Calculated properties

DFT-r2SCAN predicts that Sr3Ce2PuN6 (space group C2/m) has a net magnetic moment μ of 0.33 μB per atom. DFT-r2SCAN gives CrTi3Se6 (space group No. 148) a net magnetic moment μ of 0.00 μB per atom. DFT-r2SCAN predicts that MnFePt2 (space group No. 65) has a net magnetic moment μ of 0.00 μB per atom. DFT-r2SCAN predicts that Mg3RuO5 (space group No. 67) (remark: the magnetic order is undecided) has a net magnetic moment μ of 0.00 μB per atom. DFT-r2SCAN gives Cs3Sr4F12 (space group No. 204) a net magnetic moment μ of 0.05 μB per atom. DFT-r2SCAN predicts that Ta5MnRu6 (space group Immm) has a net magnetic moment μ of 0.49 μB per atom. TPSS predicts that Co2AlSi (space group No. 225) has a net magnetic moment μ of 0.29 μB per atom. r²SCAN+U predicts that BaThV2O6 (space group No. 11) has a net magnetic moment μ of 0.00 μB per atom. LDA+U predicts that Co2PdSiO4 (space group No. 42) (-1.5% biaxial strain in the (001) plane) has a net magnetic moment μ of 0.75 μB per atom. r²SCAN+U predicts that La2Mo2O7 (space group No. 88) has a net magnetic moment μ of 0.36 μB per atom. DFT-r2SCAN gives Lu17Al15O48 (space group No. 148) a net magnetic moment μ of 0.00 μB per atom. r²SCAN+U predicts that GdMoO4 (space group C2/c) has a net magnetic moment μ of 0.00 μB per atom. r²SCAN+U predicts that BiNiO3 (space group P-1) has a net magnetic moment μ of 0.00 μB per atom. r²SCAN+U gives Fe2TiO5 (space group C2/c) a net magnetic moment μ of 0.00 μB per atom. DFT-r2SCAN predicts that Sc2AgSe (space group No. 194) has a net magnetic moment μ of 0.00 μB per atom. r²SCAN+rVV10 gives Sc4Bi3Se (space group No. 123) a net magnetic moment μ of 0.00 μB per atom. PBEsol+SOC gives RbKNaCuF6 (space group F-43m) a net magnetic moment μ of 0.20 μB per atom. DFT-r2SCAN gives Sr4MnN4 (space group No. 2) a net magnetic moment μ of 0.00 μB per atom. DFT-r2SCAN predicts that MnNiAl2 (space group No. 123) has a net magnetic moment μ of 0.74 μB per atom. As measured, Ni0.5Mn0.5Al (alloy, Pm-3m) has a saturation moment per atom of 0.385 μB (4 K, vibrating sample magnetometry). r²SCAN+rVV10 predicts that Ta3S2 (space group No. 39) has a net magnetic moment μ of 0.00 μB per atom. DFT (LDA) gives Ba2CrNbS6 (space group No. 225) (remark: not the ground state) a net magnetic moment μ of 0.29 μB per atom. r²SCAN+rVV10 gives Pt2ZnGa2 (space group No. 164) a net magnetic moment μ of 0.00 μB per atom. r²SCAN+rVV10 predicts that Ag3Ge2Si3P6 (space group No. 217) has a net magnetic moment μ of 0.00 μB per atom. DFT-r2SCAN predicts that FeNi4Zn5 (space group No. 123) has a net magnetic moment μ of 0.00 μB per atom.